| Compound | Symmetry | Case | Functional | Result | experiment |
|---|---|---|---|---|---|
| ordered In0.5Ga0.5N | P3m1 | - | PET-OMat-S (machine-learned potential) | second-order elastic constant C44 66.34 GPa | - |
| β-brass (CuZn) | Pm-3m | - | GGA-PBEsol | compression modulus 137 GPa | bulk modulus = 116.2 GPa (from measured elastic constants) |
| ordered Ta0.5Nb0.5W | C2/m | C2/m ordering, 67% unlike pairs | GGA-PBE | ΔH_f -0.06 eV/atom | - |
| Hf2CP | P63/mmc | - | GGA-PBEsol | bulk resistivity at room temperature 26.1 micro-ohm cm | - |
| Zn2CdSeTe2 | Cm | - | GGA-PBEsol | polycrystalline shear modulus in the Voigt-Reuss-Hill approximation 20.92 GPa; E_VRH 55.14 GPa; Poisson's ratio from the Hill-averaged bulk and shear moduli 0.318; longitudinal wave velocity of the polycrystalline aggregate 3.694 km/s; transverse elastic wave velocity in the polycrystal 1.908 km/s | - |
| KCeAuS3 | Cmcm | - | HSE | calculated direct band gap 1.94 eV | - |
| Au2PdO4 | Immm | - | r2SCAN+rVV10 | compression modulus 105 GPa | - |
| KGe3TaO9 | P-6c2 | - | r2SCAN+rVV10 | crystallographic density D_x 4.54 g/cm^3; ΔE vs. competing phases 55 meV atom⁻¹; cohesive energy (E_coh) 5.60 eV/atom | - |
| thiospinel CoNi2S4 | Fd-3m | double counting: fixed, kelvin: 600 | PBEsol+DMFT at 600 K with a fixed double counting, paramagnetic | band gap of the paramagnetic state from DMFT 0.0 eV; DFT+DMFT mass enhancement factor 1.4; linear specific-heat coefficient γ (DMFT, per f.u.) 11.1 mJ/(mol K²); DMFT long-time local moment along one axis in the paramagnetic state, maximum over sites 0.4 μB; largest instantaneous local magnetic moment along one axis from DMFT 1.61 μB | CoNi2S4 (spinel, Fd-3m): band gap = 0 eV (metallic, no gap) |
| NbTa2N3 | P-62m | - | r²SCAN | bulk resistivity at room temperature 12.8 micro-ohm cm | - |
| InSb | - | - | PET-OMAD-S (machine-learned potential) | Poisson's ratio from the Hill-averaged bulk and shear moduli 0.292; longitudinal wave velocity of the polycrystalline aggregate 3.754 km/s; transverse elastic wave velocity in the polycrystal 2.035 km/s; Debye temperature from elastic wave velocities 207.4 K | Poisson's ratio = 0.298 (isotropic average of measured elastic constants), longitudinal speed of sound = 3.4 km/s, transverse speed of sound = 1.91 km/s (293 K), Debye temperature = 204 K (zincblende, 250 K, calorimetric, specific heat) |
| Mn6CrC3 | P63mc | - | GGA-PBE | largest atom-resolved magnetic moment 0.53 μB; μ_0M 0.00 T; magnitude of the spin polarization at the Fermi level 0.0 %; energy change from FM to the most stable non-FM ordering -1 meV per magnetic atom | - |
| PbGa2InAu2 | R3m | - | r2SCAN+rVV10 | volume 22.3 Å³/atom | - |
| ordered W0.8Mo0.2 | I4/m | temperature: 1600 | PET-MAD | mean CLTE, 300 K to 1600 K (MD, universal potential) 6.0 10⁻⁶/K; thermal expansion anisotropy (max − min over the cell axes) from 300 K to 1600 K in MD with a universal interatomic potential 0.1 10⁻⁶/K | - |
| Cr2CuS3Cl | R-3m | - | r²SCAN | largest atom-resolved magnetic moment 2.80 μB; μ_0M 0.56 T; energy change from FM to the most stable non-FM ordering 6 meV per magnetic atom | Cr2CuS3Cl (spinel, Fd-3m): saturation moment per atom = 0.734 μB |
| ZnCaBr4 | I41/a | - | r2SCAN+rVV10 | crystallographic density D_x 4.28 g/cm^3; ΔE vs. competing phases 33 meV atom⁻¹; cohesive energy (E_coh) 3.26 eV/atom | - |